First-principles data

crystal, symmetry, case, functional, remark, highest Γ-point phonon frequency [cm^-1], lab value
rhombohedral Na4HgP2, #166, -, r2SCAN+rVV10, without LO-TO splitting, 345, "highest zone-centre phonon 350 cm⁻¹ (powder, far-infrared absorption)"
orthorhombic BaSrPt2Ge6, #38, -, DFT-r2SCAN, without LO-TO splitting, 232, -
RbLiMoO4, I-4, -, DFT-r2SCAN, without LO-TO splitting, 931, -
cubic IrRh7, #225, -, HSE12, without LO-TO splitting, 248, -
tetragonal CsK3H4, #139, (001) plane strained biaxially by +1.6%, DFT-PBEsol, without LO-TO splitting, 697, -
orthorhombic Na3AlAs2, #72, -, DFT-r2SCAN, without LO-TO splitting, 359, -
orthorhombic Li4NiN2, #71, -, DFT-HSE06, not the ground state; without LO-TO splitting, 788, -
tetragonal AgNi2Ga, #123, at the lattice parameters of PdNi2Ga, DFT-HSE06, doubtful: it relaxed to a cell whose proportions differ from the given one's by over 8%; without LO-TO splitting, 249, -